C$_2$H$_4$Sb$_4$ (P2$_1$/c, no. 14) by r²SCAN+D3(BJ) -> density of states within about 0.4 eV of the Fermi energy 0.140 states/eV per atom
Si4GeSn3 (Pmm2), +1.6% biaxial strain in the (010) plane, other dimensions held by GFN1-xTB (tight binding) -> softest optical mode frequency at q = 0 (negative if unstable) 51.04 cm⁻¹
PdTa$_2$ (P4/nmm, no. 129) by revTPSS -> formation enthalpy -0.25 eV/atom
Cu2InScO4 (P2/m) by DD-r²SCANH -> computed bandgap energy 3.05 eV
MnMg$_3$Se$_4$ (Pmn2$_1$, no. 31) by r²SCAN+rVV10 -> VB1–VB2 splitting in the spin channel of the VBM 0.00 eV
RbAs$_4$F$_{13}$ (I$\bar{4}$, no. 82) by r²SCAN -> electron effective mass in the ab plane 2.0 m₀, m$_e$*[001] 8.9 m₀
wurtzite BP by GFN1-xTB (tight binding) -> average volume per atom 12.0 Å^3/atom [measured: BP (F-43m): volume 11.77 Å³/atom (diffraction)]
Mn$_2$NiO$_6$ (P$\bar{3}$1m, no. 162) by r²SCAN+U+rVV10 -> ΔE$_{hull}$ 148 meV/atom, mass density 4.77 g/cc